hexagonal Co6MnV (P-6m2) | HSE06 | calculated band gap 0.0 eV
1T-platinum disulphide (P-3m1) | r²SCAN + spin-orbit coupling (remark: The undoped crystal's own electrons and holes change the coefficient by 10 μV/K or more up to 10¹⁸ per cm³ at 600 K and up to 10¹⁹ at 900 K, and the second set's often at heavier doping and lower temperature too. Those values, of which some even have their sign reversed, hang on the gap, and on giving electrons and holes the same relaxation time. r2SCAN usually makes a gap too narrow. HSE06 gives these bands a gap of 1.30 eV) | undoped Seebeck coefficient with scattering by density of states (600 K) -428 μV/K | undoped Seebeck coefficient with scattering by density of states (900 K) -190 μV/K
2H beta-gallium monoselenide, Bi_{Se} defect, 1 in every 16 substituted | HSE06+D3(BJ) | calculated gap between filled and empty levels 0.000 eV
AcIn3 (P63/mmc), spin-orbit: if heavy | the bands' velocities (r²SCAN, with PBEsol's spin-orbit correction) | plasma energy in r2SCAN 3.61 eV
niobium(110) contact to palladium diselenide monolayer | r²SCAN+rVV10 (remark: the sheet didn't stay whole) | unrelaxed work of separation 4.969 J/m² | spacing 2.029 Å | work function of the contact 4.694 eV | change of vacuum level on adding the sheet 0.608 eV
cubic lanthanum sesquioxide, V_{O} defect | HSE06 | zero phonon line (hole capture at charge +1) 3.08 eV | relaxation energy (hole capture at charge +1) 0.71 eV | mean phonon energy (hole capture at charge +1) 49 meV | lower bound on the Huang Rhys factor (hole capture at charge +1) 14.5 | classical barrier to nonradiative capture (hole capture at charge +1) 1.96 eV | emission peak if radiative (hole capture at charge +1) 2.37 eV
trigonal Mo2AlInO8 (P-3m1) | PBEsol (remark: doubtful: two programs disagree under PBEsol) | lowest optical phonon at the zone centre (negative if imaginary) 27.75 cm⁻¹
B2 iron rhodium (Pm-3m) | r2SCAN | bulk modulus 216 GPa
LaYNi4Sn2 (P-6m2) | r2SCAN | permittivity at 633 nm (ε1) -2.0 | permittivity at 633 nm (ε2) 14
tetragonal Al6MnLa (P4/mmm), AFM, alternating (001) planes | PBEsol | volume 19 Å³/atom
orthorhombic CoMo2B2 (Immm), (1 1 2) slab, B-terminated, with Mo beneath | r2SCAN | tensile surface stress averaged over directions 3.9 N/m
monoclinic C5H11NO5 (Cc) | r²SCAN+rVV10 | energy above hull 112 meV/atom | cohesive energy 4.44 eV/atom | density 1.57 g/cm³
monoclinic InGeS3 (C2/m), holes | HSE06 + spin-orbit coupling | highest power factor over relaxation time (300 K) 12 ×10¹⁰ W/(m K² s) | highest power factor over relaxation time (600 K) 20 ×10¹⁰ W/(m K² s) | highest power factor over relaxation time (900 K) 24 ×10¹⁰ W/(m K² s)
monoclinic Ga2Ca3As4 (C2/c) | r2SCAN | mean Bader charge (Ca) 1.45 e | mean Bader charge (Ga) 0.68 e | mean Bader charge (As) -1.43 e
rhombohedral ZnCdSSe (R3m), -4.5% strain along [0001], no Poisson relaxation | r2SCAN | calculated smallest direct gap 1.290 eV; vs observed: Cd0.5Zn0.5S0.5Se0.5 (wurtzite, P63mc): band gap = 2.43 eV (film, 300 K, optical transmission)
Cu2HgSiSe2S2 (Fmm2) | r²SCAN + spin-orbit coupling | valence spin splitting 3 meV | valence spin splitting coefficient α 0.16 eV Å | conduction spin splitting 6 meV | conduction spin splitting coefficient α 0.46 eV Å
orthorhombic Ga9Rh2Sc3 (Immm) | r2SCAN | unscreened plasma energy of free electrons 3.11 eV | least unscreened plasma energy over polarisations 2.75 eV | lowest plasmon 15.20 eV | sunlight absorbed by an opaque piece 44 % | daylight through a 10 nm film 17 % | width of hyperbolic range 0.00 eV
rhombohedral TiIn2CaO6 (R3), evaluated at temperature T = 600 K | r2SCAN | cubic forces at classical thermal displacements percent of harmonic 23 | four phonon percent of heat carrying phonons scattering 10 | tunnelling percent of conductivity 17
Ni3Pt (I4/mmm), (112) surface, ending in Ni3Pt over Ni3Pt | r2SCAN | work function 4.9 eV
monoclinic Pb3Sn3S2Te4 (Pm), +1% uniaxial strain parallel to [100] | r2SCAN | volume 32 Å³/atom
rhombohedral Y2CS (R3m) | PBEsol | lowest optical phonon at the zone centre (negative if imaginary) 140.5 cm⁻¹
monoclinic SbAs3Se6 (P21/m), V_{Sb} defect, at the defect's most favorable μ limit | r²SCAN+rVV10 with HSE06 band edges | formation energy with Fermi level in mid gap 0.11 eV
rhombohedral Zn2Mg15Ba2 (R-3m) | r2SCAN | width of hyperbolic range 0.00 eV | mean interband ε2 from 800 to 2500 nm 54
cubic UHg2TlF6 (Fm-3m) | HSE06 | calculated band gap 2.8 eV
orthorhombic HgBaSe2 (Pmc21), N_{Se} defect, 2b (0.5, 0.02, 0.28) | r²SCAN+rVV10 with HSE06 band edges | emission width at 300 K (electron capture at charge 0) 0.37 eV
orthorhombic potassium sulfhydrate (Cmcm), (1 0 0) slab, 9.3 Å thick film | SCAN (remark: doubtful: it includes the strain energy of another functional's geometry) | surface energy 0.2 J/m2
hexagonal ZnPtMn (P-62m) | r2SCAN | sizes of spin moments (with spin-orbit coupling, Mn) 4.02 μB
cubic SnAgPd2 (Fm-3m) | r2SCAN | bulk modulus 144 GPa
monoclinic Pd4Ni3Co (C2/m) | r2SCAN | site moments (Co) 2.24 μB
rhombohedral CrRbSe2 (R3m), evaluated at temperature T = 600 K | r2SCAN | frequency below which heat is carried in 100 nm grains (50%) 72 cm-1 | frequency below which heat is carried in 100 nm grains (90%) 133 cm-1
trigonal Bi2Sr5Te2S6 (P-3m1) | r²SCAN+rVV10 | bulk modulus 40 GPa
monoclinic USr2K3Se6 (C2/m) | r²SCAN+rVV10 | sizes of spin moments (with spin-orbit coupling, U) 1.22 μB